First-principles data

Ti2InC MAX phase, element: In by PET-MAD, harmonic (on a structure that the potential relaxed and DFT didn't) -> lowest Γ-point optical phonon frequency from a machine-learned potential (negative if imaginary) 70 cm-1, MLIP highest zone-center phonon frequency without the non-analytical correction 616 cm-1, lowest vibrational wavenumber among modes that double the unit cell (machine-learned force field, negative when imaginary) 44 cm-1, wavenumber of the largest imaginary mode from a machine-learned force field (written as negative, 0 if absent) 0 cm-1, upper limit of the phonon spectrum predicted by an ML potential 636 cm-1, average vibrational frequency calculated with a machine-learned force field 303 cm-1
LiTl2YCl6 (Fm-3m) by r²SCAN (remark: without LO-TO splitting) -> maximum zone-center phonon frequency (no LO-TO splitting) 302 cm-1
TiIrCoAl (P4mm) by PET-OMat-S (machine-learned potential) -> bulk modulus B0 185 GPa
orthorhombic palladium disulfide (Pbca), two-dimensional structure, number of layers: 1 by rVV10 -> cleavage energy Ecl 0.48 J m⁻²
Lu2AgNbO6 (Pnnm) by HSE06 -> calculated energy gap 3.76 eV
LiTaSi2O7 (P21) by r²SCAN -> D_calc 4.25 g/cm^3, decomposition energy (negative if stable) 27 meV/atom, E_coh per atom 6.49 eV per atom
TiIrAl (I4mm) by PBEsol -> cell volume per atom 14.7 Å^3/atom
CdAs2O6 (P-31m) by r2SCANh -> magnetization M 0.00 μB/atom
lead hexathiohypodiphosphate (Pb2P2S6) (P21/c) by r²SCAN -> calculated smallest direct gap 2.70 eV; vs lab value: band gap = 2.57 eV
CaPtIn2 (Cmcm) by r²SCAN -> D_calc 8.51 g/cm^3, E_coh per atom 3.97 eV per atom, DOS(EF) 0.40 per eV per atom
ZrOSe (Pnma) by r²SCAN -> electronic part of the relative permittivity at the r²SCAN level 7.60
Cs2MnI4 (P21/m) by PBE -> D_calc 3.79 g/cm^3, decomposition energy (negative if stable) -19 meV/atom, E_coh per atom 2.65 eV per atom
zinc-blende AlP (F-43m) by optB86b-vdW -> cell volume per atom 20.7 Å^3/atom
Zn4SiGe3N8 (P1) by MACE-MPA-0 (machine-learned potential) -> G_VRH 97.40 GPa, modulus of elasticity (Hill average) 246.7 GPa, maximum zone-centre phonon frequency ω_max of the modelled cell 802.7 cm-1, enthalpy of mixing ΔH_mix from the Pna21 end members ZnGeN2 and ZnSiN2 3.312 meV/atom, ν (Hill average) 0.266, polycrystalline longitudinal elastic wave velocity vl 7.407 km s⁻¹
ceria (cerium dioxide) (Fm-3m), at 2 GPa by HSE06 -> calculated Eg^dir 3.788 eV; vs lab value: CeO2 (fluorite, Fm-3m) at ambient pressure: smallest direct gap = 3.37 eV (powder, diffuse reflectance)
CdCl2-type cobalt(II) chloride, two-dimensional structure, number of layers: 1 by rev-vdW-DF2 -> cleavage energy Ecl 0.24 J m⁻²
cadmium telluride (CdTe) by PBEsol -> birefringence (ne − no) 0.000
KMgHF2 (P4/mmm) by DD-RSH-CAM -> calculated energy gap 9.96 eV
LiCa3SiCl3 (Pm-3m) by r2SCAN+rVV10 -> formation energy from the elements -1.72 eV per atom
ordered ZnS0.75Se0.25 (P3m1) by PET-OMAD-S+D3(BJ) (machine-learned potential) -> G_VRH 31.44 GPa, modulus of elasticity (Hill average) 83.09 GPa, single-crystal elastic constant C11 123.5 GPa, single-crystal elastic constant C12 61.59 GPa, single-crystal elastic constant C13 46.57 GPa, single-crystal elastic constant C33 142.4 GPa
MoSeTe, two-dimensional structure, bilayer, parallel stacking, Te over Se by LDA (remark: doubtful) -> electron affinity (EA) 4.95 eV
pyrochlore yttrium dititanate by r²SCAN -> highest Γ-point phonon frequency without LO–TO splitting 785 cm-1, position of the strongest Raman peak between 120 and 400 cm⁻¹ 307 cm-1, scattering efficiency S of the strongest band at Raman shifts from 120 to 400 cm⁻¹ 636.1 10⁻⁹ per cm and steradian, total Raman efficiency S_tot in the 120–400 cm⁻¹ window without LO lines 783.7 10⁻⁹ per cm and steradian, integrated intensity of the strongest Raman peak between 120 and 400 cm⁻¹ relative to the whole spectrum 64 %
ZrS (P4/nmm) by PET-OMat-S (machine-learned potential) -> cell volume per atom 18.1 Å^3/atom; vs lab value: volume = 19.88 Å³/atom (diffraction)
Gd2Pt5S8 (P-4m2) by r²SCAN -> cell volume per atom 19.5 Å^3/atom